Compound & Space group & Method & G$_{iso}$ [GPa] & Young's modulus of a randomly oriented polycrystal [GPa] & Isotropic Poisson's ratio & Elastic stiffness constant C$_{11}$ [GPa] & Elastic stiffness constant C$_{12}$ [GPa] & Elastic stiffness constant C$_{13}$ [GPa] & expt. \\
\hline
hexagonal Cr$_{2}$GaC & P6$_{3}$/mmc, #194 & r²SCANh & 98.9 & 235 & 0.189 & 267 & 77.9 & 47.0 & - \\
tetragonal BiCuOSe & P4/nmm, #129 & DFT (LDA) & 38.0 & 101 & 0.324 & 168 & 74.9 & 71.4 & Young's modulus = 78.8 GPa (polycrystal, 298 K, ultrasonic pulse echo), Poisson's ratio = 0.25 (298 K) \\
rock-salt LiBr & Fm-3m & HSEsol & 19.3 & 47.5 & 0.228 & 51.8 & 17.7 & 17.7 & shear modulus = 14.7 GPa (rock salt, 300 K, Hill average of single-crystal elastic constants, ultrasonic pulse), Young's modulus = 37.67 GPa (NaCl structure, polycrystal, 298 K, Voigt-Reuss-Hill average of single-crystal constants, from single-crystal elastic constants), Poisson's ratio = 0.256 (298 K, isotropic value quoted from compiled elastic data), C11 = 39.4 GPa (300 K), C12 = 18.8 GPa (single crystal, 298 K) \\
cubic ZnS & - & revPBE+D3 & 31.9 & 84.2 & 0.320 & 103 & 65.7 & 65.7 & shear modulus = 32.3 GPa (sphalerite), Young's modulus = 75 GPa (zincblende), Poisson's ratio = 0.31 (sphalerite, isotropic polycrystal average), C11 = 104.62 GPa (cubic, single crystal, 298 K, constant E), C12 = 62.7 GPa (zinc blende) \\
cubanite (CuFe$_{2}$S$_{3}$) & Pnma, #62 & LAK & 25.2 & 67.1 & 0.331 & 112 & 41.9 & 47.9 & - \\
beta-LiGaO$_{2}$ & - & B3LYP & 53.3 & 134 & 0.255 & 182 & 65.6 & 49.1 & - \\
bixbyite Sc$_{2}$O$_{3}$ & - & MS2 & 85.3 & 221 & 0.295 & 283 & 128 & 128 & shear modulus = 90 GPa (cubic, 293 K), Young's modulus = 220 GPa (cubic, 293 K), Poisson's ratio = 0.288 (polycrystal, 99.8% dense, ultrasonic pulse-echo) \\
RuB2-type OsB$_{2}$ & - & DFT-r2SCAN & 180 & 456 & 0.266 & 569 & 180 & 129 & Young's modulus = 410 GPa (polycrystal, nanoindentation) \\
AlB2-type MgB2 & P6/mmm & DFT-PBE & 118 & 280 & 0.184 & 423 & 59.8 & 35.1 & shear modulus = 115.3 GPa (ceramic, resonant ultrasound spectroscopy), Young's modulus = 272.5 GPa (ceramic, resonant ultrasound spectroscopy), Poisson's ratio = 0.181 (ceramic, resonant ultrasound spectroscopy) \\
lime (CaO) & - & PBE+D3 & 79.5 & 193 & 0.214 & 226 & 55.8 & 55.8 & shear modulus = 81.12 GPa (rock salt, single crystal, 298 K, Hill average from single-crystal constants, ultrasonic pulse), Young's modulus = 181 GPa (polycrystal, 273 K), Poisson's ratio = 0.21 (300 K, isotropic average from elastic moduli), C11 = 221.89 GPa (rock salt, 298 K, sound velocities), C12 = 60 GPa (lime, single crystal, 298 K) \\